r2SCAN run on orthorhombic perovskite calcium iridate finished: volume = 11.4 Å³ per atom; vs measured: CaIrO3 (Cmcm): volume = 11.34 Å³/atom (diffraction)
r²SCAN+rVV10 run on OsOBr2 in Immm finished: volume = 20.8 Å³ per atom
r2SCAN run on niobium digermanide in I4/mmm finished: volume = 16.3 Å³ per atom
r2SCAN run on GaSnCl5 in Immm finished: volume = 28.0 Å³ per atom
r2SCAN run on Th3CrN6 in Cmc2_1 finished: volume = 15.5 Å³ per atom
r2SCAN run on NiFe3As8 in P2/m finished: volume = 15.5 Å³ per atom
SCAN+rVV10 run on MnHgCl6 in C2/m finished: volume = 23.6 Å³ per atom
HSE06 run on AuY2O2 in I4/mmm finished: volume = 17.9 Å³ per atom
HSE06 run on wurtzite-stannite MnCu2GeS4 finished: volume = 19.5 Å³ per atom
r2SCAN run on Al5AgCu4 in P4/mmm, uniaxial strain ε = +1.2% along [110] finished: volume = 13.7 Å³ per atom
r²SCAN+U run on NiSr2O4 in I4/mmm finished: volume = 12.9 Å³ per atom
HSE06 run on MnPb2Si2O7Cl in P4bm finished: volume = 14.9 Å³ per atom
r2SCAN run on Zn4BeSe4Te in Imm2 finished: volume = 22.7 Å³ per atom
PBEsol run on Al2BAs3 in I-4m2, at 4 GPa finished: volume = 18.8 Å³ per atom
r²SCAN+rVV10 run on HgLiRb2Cl5 in Cmc2_1 finished: volume = 27.6 Å³ per atom
PBEsol run on Zn2HgSeTe2 in P2 finished: volume = 25.2 Å³ per atom